| Formula | Space group | Functional | Result | lab value |
|---|---|---|---|---|
| CsCl-type TlMg | - | r²SCAN | energy of formation -0.03 eV/atom | formation enthalpy -12 kcal/mol (298 K) |
| La2O2Te | I4/mmm | PBE0 | lattice constant a 4.119 Å; lattice constant c 13.143 Å | a = 4.119, c = 13.085 Å (powder X-ray diffraction) |